Reported measurements

ScSi2Rh (Pnma, Z = 4, diffraction) by measurement -> conventional cell volume 241 Å³
V3Sn (P63/mmc, 8 atoms per cell, diffraction) by measurement -> conventional cell volume 127.9 Å³
Li7SbO6 (R3, hexagonal axes, Z = 3, diffraction) by measurement -> conventional cell volume 379.9 Å³
Rb2S (CaF2 type, Fm-3m, Z = 4) by measurement -> conventional cell volume 449.5 Å³
LiGaCr4S8 (A-site ordered cubic spinel, F-43m, Z = 4, 300 K, synchrotron powder XRD) by measurement -> conventional cell volume 989.8 Å³
YFe2 (MgCu2 type, Fd-3m, Z = 8, X-ray diffraction) by measurement -> conventional cell volume 397.1 Å³
PrPd3S4 (NaPt3O4 type, Pm-3n, Z = 2, powder diffraction) by measurement -> conventional cell volume 300.6 Å³
Sr2CrO4 (Pna21, Z = 8, diffraction) by measurement -> conventional cell volume 829.1 Å³
InSb (zincblende, F-43m, 8 atoms per cell, 298 K) by measurement -> conventional cell volume 271.3 Å³
Fe3Al2(SiO4)3 (almandine, Ia-3d, Z = 8, 100 K) by measurement -> conventional cell volume 1526 Å³
LiCoO2 (layered rhombohedral, R-3m, hexagonal axes, 12 atoms per cell, hexagonal setting, powder XRD) by measurement -> conventional cell volume 96.51 Å³
MnNbF6 (R-3, hexagonal axes, 24 atoms per cell, 4 K, diffraction) by measurement -> conventional cell volume 361.6 Å³
ScNi4Sn (F-43m, Z = 4, diffraction) by measurement -> conventional cell volume 328.1 Å³
KLiSO4 (P63, Z = 2, diffraction) by measurement -> conventional cell volume 197.7 Å³
KBH4 (P42/nmc, Z = 2, 10 K, X-ray powder diffraction) by measurement -> conventional cell volume 145.8 Å³
In2PO5 (P-1, Z = 2, diffraction) by measurement -> conventional cell volume 196.5 Å³
CsCrP2S7 (C2, Z = 2, 290 K, diffraction) by measurement -> conventional cell volume 548.5 Å³
SrSbF5 (Pbcm, 28 atoms per cell, diffraction) by measurement -> conventional cell volume 435.4 Å³
CdBr2 (trigonal, R-3m, hexagonal axes, Z = 3) by measurement -> conventional cell volume 254.6 Å³
DyInAg2 (Fm-3m, Z = 4, diffraction) by measurement -> conventional cell volume 329.9 Å³
K3NO3 (I4cm, Z = 4, diffraction) by measurement -> conventional cell volume 552.8 Å³
CsEuAsS3 (P21/c, 24 atoms per cell, 100 K, diffraction) by measurement -> conventional cell volume 671.4 Å³
Eu(OH)3 (hexagonal, P63/m, Z = 2) by measurement -> conventional cell volume 127.9 Å³
AgC4N3 (Ima2, Z = 4, single crystal, 100 K, single-crystal X-ray diffraction) by measurement -> conventional cell volume 495 Å³
ErSi2Pd2 (I4/mmm, 10 atoms per cell, diffraction) by measurement -> conventional cell volume 163.4 Å³
Mg3Pd (P63cm, 24 atoms per cell, 293 K, diffraction) by measurement -> conventional cell volume 465.3 Å³
MnSe2 (Pa-3, 12 atoms per cell, diffraction) by measurement -> conventional cell volume 264.2 Å³
YAl3 (BaPb3 type, R-3m, hexagonal axes, Z = 9, single crystal, X-ray diffraction) by measurement -> conventional cell volume 706.1 Å³
InFeO3 (P63/mmc, Z = 2, 298 K, synchrotron X-ray powder diffraction) by measurement -> conventional cell volume 116.8 Å³
KSrVO4 (P212121, 28 atoms per cell, diffraction) by measurement -> conventional cell volume 440.3 Å³
BH8C2N (P-1, Z = 2, 103 K, diffraction) by measurement -> conventional cell volume 196.8 Å³
(NH4)2SiF6 (cryptohalite, Fm-3m, 68 atoms per cell) by measurement -> conventional cell volume 583 Å³